{"compound": "β-Si₃N₄", "space_group": "P6₃/m", "system": "(0001) surface plane, film 4.4 angstroms in thickness", "experimental value": "bulk Si3N4 (amorphous): band gap = 5.0 eV (stoichiometric)", "method": "HSE06@PBE", "calculated energy band gap [eV]": 2.66}
{"compound": "TlScTe₂", "space_group": "R3̄m", "system": "start: r²SCAN", "method": "GW (G0W0@r²SCAN)", "calculated energy band gap [eV]": 0.92}
{"compound": "loellingite FeAs₂", "system": "at 20 GPa", "experimental value": "FeAs2 (marcasite, Pnnm) at ambient pressure: band gap = 0.2 eV (single crystal, electrical resistivity)", "method": "DFT-LDA", "calculated energy band gap [eV]": 0.24}
{"compound": "GeC4", "space_group": "I41/a", "method": "HSE06 hybrid DFT", "calculated energy band gap [eV]": 3.24}
{"compound": "cubic AlP", "system": "(001) in-plane biaxial strain of -3%", "experimental value": "unstrained AlP (zincblende, F-43m): band gap = 2.52 eV (300 K, indirect)", "method": "DFT (PBE)", "calculated energy band gap [eV]": 1.36}
{"compound": "KScO2", "space_group": "Fd-3m", "method": "HSE06 hybrid DFT", "calculated energy band gap [eV]": 4.48}
{"compound": "KAg₃S₂", "space_group": "Fd3̄m", "method": "r²SCAN+rVV10", "calculated energy band gap [eV]": 1.78}
{"compound": "La₂Ti₃O₉", "space_group": "P4/mmm", "method": "r2SCAN meta-GGA", "calculated energy band gap [eV]": 2.55}
{"compound": "Mg₂ScTaO₆", "space_group": "R3", "method": "HSE06 hybrid DFT", "calculated energy band gap [eV]": 6.28}
{"compound": "α-LiAlO₂", "space_group": "R3̄m", "method": "r2SCAN meta-GGA", "calculated energy band gap [eV]": 7.47}
{"compound": "KNaCoF4", "space_group": "Fmm2", "method": "r2SCAN meta-GGA", "remark": "doubtful: the cell isn't fully relaxed", "calculated energy band gap [eV]": 0.00}
{"compound": "Janus SnSSe", "space_group": "P3m1", "experimental value": "SnSSe (alloy, P-3m1): band gap = 1.59 eV (nanostructure, diffuse reflectance)", "method": "HSE06 hybrid DFT", "calculated energy band gap [eV]": 1.45}
{"compound": "HoAsO₄", "space_group": "I4₁/amd", "method": "HSE06 hybrid DFT", "remark": "4f levels left out", "calculated energy band gap [eV]": 6.27}
{"compound": "alpha-GeTe", "space_group": "R3m", "experimental value": "optical gap = 0.8 eV (crystalline, approximate absorption edge, probably Burstein-shifted above the true gap)", "method": "AM05", "calculated energy band gap [eV]": 0.42}
{"compound": "NaZnAs", "space_group": "P4/nmm", "method": "LDA (VWN)", "calculated energy band gap [eV]": 0.30}
{"compound": "Rb₂AsTe₃", "space_group": "P1̄", "method": "HSE06 hybrid DFT", "calculated energy band gap [eV]": 1.34}